{"formula": "Cs3PuH8O9 (C2/c, Z = 4, 293 K, diffraction)", "source": "experimental", "unit-cell volume": "1156 Å³, or 13.76 Å³ per atom"}
{"formula": "K2ZrSi3O9 (P63/m, 30 atoms per cell, diffraction)", "source": "experimental", "unit-cell volume": "418.6 Å³, or 13.95 Å³ per atom"}
{"formula": "Sr2B2O5 (P21/c, 36 atoms per cell, diffraction)", "source": "experimental", "unit-cell volume": "488.9 Å³, or 13.58 Å³ per atom"}
{"formula": "NbO (NaCl type, Pm-3m, Z = 3)", "source": "experimental", "unit-cell volume": "74.6 Å³, or 12.43 Å³ per atom"}